{"formula": "MgCd2ZnO4", "sg": "Imma", "xc": "r2SCAN", "formation energy per atom [eV per atom]": -1.7}
{"formula": "yttrium scandium oxide (Y₃ScO₆)", "sg": "No. 36", "case": "Y self-interstitial (Yᵢ)", "xc": "DD-RSH-CAM", "remark": "further charges may be stable", "(2+/3+) defect level above the top of the valence band [eV]": 5.00, "(2+/3+) defect level below the bottom of the conduction band [eV]": 1.77, "(+/2+) defect level above the top of the valence band [eV]": 5.86, "(+/2+) defect level below the bottom of the conduction band [eV]": 0.92}
{"formula": "iron arsenide (Fe₃As)", "sg": "No. 63", "case": "double counting: fixed, bands: r2scan, kelvin: 600", "xc": "r2SCAN+DMFT at 600 K with no U on the anions and a fixed double counting, paramagnetic, with an assumed rate for phonons", "electrical resistivity ρ of the paramagnetic phase at 600 K from DMFT [μΩ-cm]": 150, "thermopower S (DMFT, PM phase, 600 K) [μV/K]": -7}
{"formula": "PbCdSiS₄", "sg": "No. 43", "case": "temperature: 300", "xc": "Boltzmann equation in PET-MAD, on a structure that the potential relaxed and DFT didn't", "relative coherence contribution to the lattice thermal conductivity at 300 K (BTE, machine-learned potential) [%]": 40.93, "relative weight of the four-phonon channel in the scattering of phonons that carry heat, from MLIP-based Boltzmann transport at 300 K [%]": 16.3, "phonon MFP at 50% of cumulative κL at 300 K from the Boltzmann transport equation with an MLIP [nm]": 36.9, "κL along a at 300 K (MLIP, BTE) [W/(m K)]": 0.43, "lattice thermal conductivity along the b axis at 300 K from the Boltzmann transport equation with a machine-learning potential [W/(m K)]": 0.42, "phonon thermal conductivity along the c axis at 300 K from the BTE with an ML potential [W/(m K)]": 0.46}
{"formula": "BaLa2Fe", "sg": "R3m", "xc": "r2SCAN", "lowest q = 0 optical phonon frequency ν_opt (minus sign if imaginary) [cm^-1]": -99.48}
{"formula": "Zn₄TeSe₃", "sg": "No. 215", "xc": "r2SCAN+rVV10", "formation energy per atom [eV per atom]": -0.7}
{"formula": "CdZnGeO₄", "sg": "No. 10", "xc": "r2SCAN", "formation energy per atom [eV per atom]": -1.6}
{"formula": "terbium protactinium molybdenum oxide (TbPaMoO₆)", "sg": "No. 102", "xc": "HSE06", "remark": "4f levels left out", "calculated bandgap [eV]": 1.8}
{"formula": "Lu₂S₂BrCl", "sg": "No. 25", "xc": "r2SCAN+rVV10", "calculated direct gap Eg^dir [eV]": 3.14}
{"formula": "lanthanum zinc antimonide (La₂ZnSb₄)", "sg": "No. 115", "case": "cell parameters taken from Y₂ZnSb₄", "xc": "SCAN", "calculated bandgap [eV]": 0.0}
{"formula": "PtSbS", "sg": "No. 198", "case": "P = 4 GPa", "xc": "MS-PBEl", "volume [Å³ per atom]": 19}
{"formula": "Cr2As", "sg": "P4/nmm", "case": "(100) surface, 5.2 Å film", "xc": "r2SCAN", "vacuum work function [eV]": 4.0}
{"formula": "Hf-Pt-Cu compound Hf₂Pt₉Cu", "sg": "No. 123", "xc": "r2SCAN", "calculated bandgap [eV]": 0.0}
{"formula": "calcium magnesium silicide", "sg": "No. 62", "xc": "r2SCAN", "rms atomic displacement of calcium per Cartesian direction at 0 K [Å]": 0.053, "rms atomic displacement of magnesium per Cartesian direction at 0 K [Å]": 0.059, "rms atomic displacement of silicon per Cartesian direction at 0 K [Å]": 0.054}
{"formula": "Ag3TaS4", "sg": "P-43m", "case": "N on S's site", "xc": "r2SCAN+rVV10 with HSE06 band edges", "remark": "further charges may be stable", "number of unpaired electrons per defect of charge 0": 1, "number of unpaired electrons per defect of charge -1": 0.00}
{"formula": "rhodium(III) bromide", "sg": "No. 12", "case": "conduction electrons", "xc": "r2SCAN + SOC", "remark": "The undoped crystal's own electrons and holes change the coefficient by 10 μV/K or more up to 10¹⁸ per cm³ at 900 K, and the second set's often at heavier doping and lower temperature too. Those values hang on the gap, and on giving electrons and holes the same relaxation time. r2SCAN usually makes a gap too narrow. HSE06 gives these bands a gap of 2.49 eV", "(S²σ/τ)_max at T = 300 K [×10¹⁰ W/(m K² s)]": 17, "(S²σ/τ)_max at T = 600 K [×10¹⁰ W/(m K² s)]": 32, "(S²σ/τ)_max at T = 900 K [×10¹⁰ W/(m K² s)]": 36}
{"formula": "Mg₂Sn₂Se₃Te", "sg": "No. 8", "case": "-1% (100) biaxial strain", "xc": "HSE06", "calculated bandgap [eV]": 0.7}
{"formula": "La-Ag-Sn compound LaAgSn₂", "sg": "No. 63", "xc": "r2SCAN", "N_5d(EF) of La in states/(eV·La atom)": 0.56, "N_4f(EF) of La in states/(eV·La atom)": 0.098, "N_4d(EF) of Ag in states/(eV·Ag atom)": 0.045, "N_5s(EF) of Sn in states/(eV·Sn atom)": 0.056, "N_5p(EF) of Sn in states/(eV·Sn atom)": 0.22}
{"formula": "ZrTa₂SiC₄", "sg": "No. 156", "xc": "LAK", "formation energy per atom [eV per atom]": -0.1}
{"formula": "C28H26CuN4O10", "sg": "P-1", "xc": "HSE06", "calculated bandgap [eV]": 3.8}
{"formula": "mercury sulfide", "sg": "No. 15", "case": "temperature: 600, bands: hse06, carriers: electrons, doping: 19", "xc": "AMSET without the carriers' screening of phonons (r2SCAN's bands fitted to HSE06's, with spin-orbit coupling)", "n-type carrier mobility at 600 K computed with AMSET [cm²/Vs]": 11, "electron drift mobility along the second-best axis at T = 600 K from AMSET [cm²/Vs]": 14, "relative contribution of polar optical phonons to electron scattering in the pure crystal at 600 K [%]": 93, "inverse electron lifetime due to polar phonons in the impurity-free crystal at 600 K [per ps]": 332.5, "μe (n = 10¹⁹ cm⁻³, 600 K, AMSET) [cm²/Vs]": 11, "n-type electrical conductivity from AMSET at a carrier density of 10¹⁹ cm⁻³ and T = 600 K [S/cm]": 17}
{"formula": "Pd₈SiTe₂", "sg": "No. 12", "xc": "r2SCAN", "ρλ product along the least favorable axis [×10⁻¹⁶ Ω m²]": 30.4}
{"formula": "Sc₂Rh₄GeSi", "sg": "No. 38", "xc": "r2SCAN", "Drude plasma frequency [eV]": 3.87, "RMS Fermi velocity [×10⁵ m/s]": 4.41, "resistivity–mean free path product (ρλ) [×10⁻¹⁶ Ω m²]": 15.6, "smallest principal plasma frequency [eV]": 3.60, "ħω_p (max) [eV]": 4.04, "ρλ along the most favorable axis [×10⁻¹⁶ Ω m²]": 14.1}
{"formula": "sodium lithium mercury fluoride (Na₂LiHgF₆)", "sg": "No. 1", "xc": "r2SCAN", "effective DOS Nv (T = 300 K) [cm^-3]": 1.4e+20, "energy separation to the next valence band of the same spin [eV]": 0.76, "depth of the opposite-spin valence-band top below the VBM [eV]": 0.20}
{"formula": "Cd5Se4Te", "sg": "R3m", "xc": "HISS", "calculated Eg^dir [eV]": 1.168, "observed": "CdSe0.8Te0.2 (alloy, P63mc): band gap 1.56 eV (film, optical absorption)"}
{"formula": "rhodium cobalt palladium arsenide (RhCoPd₂As₂)", "sg": "No. 115", "xc": "PBEsol", "single-crystal elastic constant C33 [GPa]": 333.5, "single-crystal elastic constant C44 [GPa]": 23.30, "Poisson's ratio νH in the Hill approximation": 0.392, "longitudinal sound velocity vl (polycrystalline) [km/s]": 4.887, "shear sound speed (polycrystalline) [km/s]": 2.062, "ΘD (elastic) [K]": 285.9}
{"formula": "BaHf(BO₃)₂", "sg": "No. 167", "case": "F atom occupying an O lattice site (F_O)", "xc": "r2SCAN with HSE06 band edges", "remark": "further charges may be stable", "(-/+) defect level above the top of the valence band [eV]": 4.77, "(-/+) defect level below the bottom of the conduction band [eV]": 1.83}
{"formula": "lutetium silver molybdenum oxide (LuAgMo₂O₈)", "sg": "No. 164", "xc": "r2SCAN", "calculated Eg^dir [eV]": 3.526, "observed": "LuAgMo2O8 (scheelite-type, I41/a): band gap 3.08 eV"}
{"formula": "K2YNb6Cl18", "sg": "R-3", "xc": "r2SCAN", "hull distance [meV atom⁻¹]": 10, "E_coh per atom [eV per atom]": 4.32, "calculated density [g/cm³]": 3.49}
{"formula": "potassium palladium fluoride (K₃PdF₆)", "sg": "No. 14", "xc": "r2SCAN", "dE_g/dP [meV/GPa]": -23.2, "calculated band-gap deformation potential dE_g/d ln V [eV]": 0.88, "calculated rate of change of the minimum vertical gap with the natural logarithm of volume [eV]": 0.87, "d ln μ/d ln V of the magnetic moment μ": -0.01, "bulk modulus [GPa]": 37.9}
{"formula": "Ca5Pt2Sn", "sg": "I4/mcm", "xc": "PBEsol", "remark": "without LO-TO splitting", "top zone-centre optical mode [cm^-1]": 222}
{"formula": "YRh₂/aluminum nitride (0001̄) interface", "xc": "r2SCAN", "interfacial energy γ [J m-2]": 1.62}